cubic Laves phase GdPt2; optB88-vdW; heat of formation -1.13 eV atom⁻¹ [lab value: formation enthalpy = -299.9 kJ/mol (powder, direct synthesis calorimetry)]
CuFeF6 (#148); r²SCAN+U; heat of formation -2.16 eV atom⁻¹
CeRuAl (#62); r2SCAN; heat of formation -0.61 eV atom⁻¹
SrAgO2 (#123); r²SCAN+D4; heat of formation -1.70 eV atom⁻¹